{"compound": "trigonal CdHg3Zn4S8 (cadmium mercury zinc sulfide)", "space_group": "P3m1, no. 156", "method": "r²SCAN", "average electron effective mass [mₑ]": 0.12}
{"compound": "hexagonal Hf6PtSn2 intermetallic", "space_group": "P-62m, no. 189", "method": "r²SCAN", "mean ε2 over 800–2500 nm (interband only, no Drude term)": 25}
{"compound": "hexagonal AlHf3N2 (aluminum hafnium nitride)", "space_group": "P63/mmc, no. 194", "method": "r²SCAN", "intraband plasma frequency [eV]": 2.94, "root mean square (RMS) electron velocity on the Fermi surface [×10⁵ m/s]": 4.07, "figure of merit ρ_0λ [×10⁻¹⁶ Ω m²]": 24.7, "min. plasma freq. [eV]": 2.68, "largest principal plasma frequency [eV]": 3.06, "product of bulk resistivity and mean free path (ρ_0λ) along the optimal axis [×10⁻¹⁶ Ω m²]": 21.4}
{"compound": "orthorhombic La5Bi4Se (lanthanum bismuth selenide)", "space_group": "Immm, no. 71", "method": "r²SCAN", "magnetic moment per atom [μB per atom]": 0.00}
{"compound": "orthorhombic C12H16F6O6", "space_group": "P21212, no. 18", "method": "r2SCAN+rVV10 shifted to the HSE06 gap", "n_∞": 1.50, "electronic dielectric constant": 2.25, "index of refraction n for 589 nm light": 1.51, "long-wavelength Δn": 0.039, "birefringence at 589 nm": 0.040, "Abbe coefficient": 76}
{"compound": "rhombohedral In3Al2P5 (indium aluminum phosphide)", "space_group": "R3m, no. 160", "method": "GW (G0W0 from PBEsol)", "theoretical lowest direct bandgap [eV]": 1.818, "experiment": "In3Al2P5 (alloy, P63mc): band gap = 2.23 eV (nanostructure, 300 K, photoluminescence)"}
{"compound": "monoclinic Ca3Zn2Sn7 intermetallic", "space_group": "P2/m, no. 10", "method": "r²SCAN", "spectral reflectance R(λ) at 450 nm [%]": 60, "spectral reflectance R(λ) at 550 nm [%]": 60, "spectral reflectance R(λ) at 633 nm [%]": 67, "spectral reflectance R(λ) at 650 nm [%]": 67}
{"compound": "Cs3Er2I9", "space_group": "P63/mmc", "method": "r2SCAN+rVV10 shifted to the HSE06 gap", "remark": "4f levels left out", "lowest photon energy with direct absorption coefficient α_dir ≥ 1 μm⁻¹ [eV]": 3.83, "theoretical energy difference ΔE (absorption onset minus band gap) [eV]": 0.29, "lowest photon energy with direct absorption coefficient α_dir ≥ 10 μm⁻¹ [eV]": 4.25, "direct absorption coefficient at 589 nm [per μm]": 0.00, "ideal solar cell efficiency for a 0.5 μm thick absorber with direct absorption only [%]": 0.3}
{"compound": "TaNbMn2", "space_group": "P4/mmm", "system": "on the lattice of HfNbMn2", "method": "r²SCAN", "remark": "doubtful", "mean Fermi velocity ⟨v_F⟩ [10⁵ m/s]": 5.001}
{"compound": "ZnCr2O4 (110) (Fd-3m)/Cu3NbSe4 (110) (P-43m) stack", "method": "r2SCAN+rVV10", "separation work [J/m2]": 1.32, "shortest distance across the interface [Å]": 1.95, "interface dipole (ID) [eV]": 0.18}
{"compound": "monoclinic AsBa6Bi2Sb", "space_group": "P21/c, no. 14", "method": "r2SCAN+rVV10", "4p-projected electron count per As site in the occupied bands": 5.0, "As 4p-band center vs. VBM (occupied states) [eV]": -0.80}
{"compound": "orthorhombic AlGaPSb", "space_group": "Pmc21, no. 26", "method": "r²SCAN", "lowest Γ-point phonon frequency excluding acoustic modes (imaginary reported as negative) [1/cm]": 57.55}
{"compound": "rhombohedral BBr2KMg2O3", "space_group": "R32, no. 155", "method": "PBEsol", "compression modulus [GPa]": 30}
{"compound": "alpha-O", "space_group": "C2/m, no. 12", "method": "HSE06+D3(BJ)", "average electron effective mass [mₑ]": 2.00}
{"compound": "KHf10Ta10Te10", "space_group": "I4/m", "method": "a learned potential, on a structure that the potential relaxed and DFT didn't", "volume of the MLFF-optimized structure without DFT optimization [A^3/atom]": 25.66, "MLIP formation energy (MLIP-relaxed structure, no DFT relaxation) [eV/atom]": -0.531, "ΔE_MLIP vs. competing phases (MLIP-relaxed, not DFT-relaxed) [meV atom⁻¹]": 67}
{"compound": "CoGa3 (100) (P42/mnm)/ZnTe (110) (F-43m) stack, coincidence cell 2", "method": "r2SCAN+rVV10", "remark": "this method failed a lab check: work of separation", "separation work [J/m2]": 1.07}
{"compound": "Fm-3m HoN(100) on P42/mnm MgSb2O6(100)", "method": "r2SCAN+rVV10", "separation work [J/m2]": 1.42, "shortest distance across the interface [Å]": 2.18, "interface dipole (ID) [eV]": -4.00}
{"compound": "Cr2TiS4", "space_group": "Cm", "method": "r²SCAN", "average electron effective mass [mₑ]": 2.50}
{"compound": "hexagonal AlRh6Si4 (aluminum rhodium silicide)", "space_group": "P-6m2, no. 187", "method": "PBEsol", "E_f [eV/atom]": -0.79}
{"compound": "zinc-blende BP", "method": "HSE06 + SOC", "intrinsic Seebeck coefficient at 900 K [uV/K]": -69}
{"compound": "SiSe2", "space_group": "I4/mcm", "system": "electrons", "method": "r2SCAN + SOC", "absolute Seebeck coefficient S(T = 600 K) at doping level N = 1e+18 cm⁻³ [uV/K]": -523, "absolute Seebeck coefficient S(T = 600 K) at doping level N = 1e+19 cm⁻³ [uV/K]": -328, "absolute Seebeck coefficient S(T = 600 K) at doping level N = 1e+20 cm⁻³ [uV/K]": -158, "absolute Seebeck coefficient S(T = 600 K) at doping level N = 1e+21 cm⁻³ [uV/K]": -98}
{"compound": "tetragonal Mg2Pd9As (magnesium palladium arsenide)", "space_group": "P4/mmm, no. 123", "method": "r²SCAN", "E_f [eV/atom]": -0.38}
{"compound": "AuSn on ZnO(10-10)", "method": "r²SCAN", "energy per unit interface area [J/m2]": -0.01}
{"compound": "monoclinic Ni2Mn3O8 (nickel manganese oxide)", "space_group": "C2/m, no. 12", "method": "HSE06", "remark": "without scattering by spins", "aa component of the lattice thermal conductivity tensor at room temperature (phonon Boltzmann equation, DFT-HSE06) [W/m-K]": 16.24, "HSE06 phonon thermal conductivity in the b direction at room temperature from Boltzmann transport theory [W/m-K]": 29.40, "phonon thermal conductivity along c at room temperature from Boltzmann transport calculations with the HSE06 hybrid functional [W/m-K]": 30.91, "isotropic average of κ_l at room temperature in the absence of isotopic disorder (HSE06 Boltzmann transport calculation) [W/m-K]": 26.03, "lattice thermal conductivity (LTC) along the highest-LTC direction, HSE06-BTE, 300 K [W/m-K]": 31.55}
{"compound": "orthorhombic Sc2S3 (scandium sulfide)", "space_group": "Fddd, no. 70", "system": "Hf substituting for Sc, 16g (0.12, 0.12, 0.04), in the defect's most favourable growth limit", "method": "r2SCAN with HSE06 band edges", "remark": "further charges may be stable", "E_f(q = +1, E_F = E_VBM) [eV]": -1.93, "E_f(q = 0, E_F = E_VBM) [eV]": 0.04}
{"compound": "tetragonal PdAgSn4 intermetallic", "space_group": "P4/mmm, no. 123", "system": "In substituting for Sn, 1/16 substitution", "method": "HSEsol", "near-Fermi-level density of states (DOS, window half-width ≈ 0.4 eV) [states/eV per atom]": 0.376}
{"compound": "AsPO4", "space_group": "Cmcm", "method": "PBEsol", "V/N [A^3/atom]": 12.8, "experiment": "AsPO4 (Pnma): volume = 12.71 Å³/atom (diffraction)"}
{"compound": "orthorhombic Cs2Mn3Te4 (cesium manganese telluride)", "space_group": "Ibam, no. 72", "system": "at T = 300 K", "method": "r2SCAN+rVV10", "lattice thermal conductivity (k_L) [W/m-K]": 1.0, "isotopically pure lattice thermal conductivity [W/m-K]": 1.1, "lattice thermal conductivity including grain-boundary scattering (100 nm grains) [W/m-K]": 0.84, "phonon thermal diffusivity [mm²/s]": 0.90, "isochoric volumetric heat capacity [MJ/(m³ K)]": 1.16, "anharmonic phonon line width in % of frequency (heat-capacity-weighted average)": 1.7}
{"compound": "rhombohedral GeIn2O6Pt", "space_group": "R3, no. 146", "method": "LDA", "E_f [eV/atom]": -1.39}
{"compound": "Rb3CrO4", "space_group": "I-42m", "method": "WC", "theoretical bandgap [eV]": 0.00}
{"compound": "baddeleyite-type HfO2", "system": "La substituting for Hf next to In substituting for Hf", "method": "r²SCAN", "remark": "the host may rearrange around In_Hf–La_Hf(+1); a lower state of In_Hf–La_Hf(+1) may be missing; the host may rearrange around In_Hf–La_Hf(0)", "(0/+1) defect level above the top of the valence band [eV]": -0.56}
{"compound": "Fm-3m Cs2PbCl6(110) on I-42d CuGaS2(110)", "method": "r2SCAN+rVV10", "separation work [J/m2]": 0.652, "shortest distance across the interface [Å]": 2.19, "interface dipole (ID) [eV]": 1.10}